Computed values

C34H42Si4 in P-1 by HSE -> calculated least direct gap 1.85 eV, calculated band gap with spin-orbit coupling 1.75 eV
Hg2MgTl3F9 in P-3m1 by HSE -> calculated least direct gap 4.70 eV, calculated band gap with spin-orbit coupling 4.49 eV, calculated least direct gap with spin-orbit coupling 4.53 eV
C2H2BF3IN in P21/c by HSE -> calculated least direct gap 4.03 eV, calculated band gap with spin-orbit coupling 3.69 eV, calculated least direct gap with spin-orbit coupling 3.83 eV
Ba2LiAsO in P2_1/m by HSE -> calculated least direct gap 1.64 eV, calculated band gap with spin-orbit coupling 1.61 eV
In2ZnTe2Se2 in P1 by HSE -> calculated least direct gap 1.62 eV, calculated band gap with spin-orbit coupling 1.46 eV, calculated least direct gap with spin-orbit coupling 1.46 eV
LaPS4 in P2_1/c by HSE -> calculated least direct gap 3.21 eV, calculated band gap with spin-orbit coupling 3.14 eV
TaRhO4 in Cmmm by HSE -> calculated least direct gap 1.21 eV, calculated band gap with spin-orbit coupling 1.27 eV
PtTe2S6 in C2/m by HSE -> calculated least direct gap 1.29 eV, calculated band gap with spin-orbit coupling 1.14 eV, calculated least direct gap with spin-orbit coupling 1.25 eV
Zn5Mg3O8 in P3m1 by HSE -> calculated least direct gap 2.87 eV, density 4.61 g/cm³, energy above competing phases 35 meV/atom
ThMnGeO6 in P312 by r²SCAN -> calculated least direct gap 3.13 eV
CrNa2Cl4 in P2_1/c by HSE -> calculated least direct gap 3.48 eV
Zn2CdSe3 in Cc by HSE -> calculated least direct gap 2.07 eV, calculated band gap with spin-orbit coupling 1.94 eV, calculated least direct gap with spin-orbit coupling 1.94 eV
C14H12N6S2 in P-1 by HSE -> calculated least direct gap 3.24 eV, calculated band gap with spin-orbit coupling 3.22 eV
SiP in R3m by r²SCAN+rVV10 -> calculated least direct gap 2.19 eV; vs measured: SiP (Cmc21): band gap = 1.71 eV
Cd3HgS4 in Pmn2_1 by r²SCAN+rVV10 -> calculated least direct gap 1.13 eV, calculated band gap with spin-orbit coupling 1.12 eV
NbTiBaKO6 in R3m by HSE -> calculated least direct gap 3.72 eV, calculated band gap with spin-orbit coupling 3.70 eV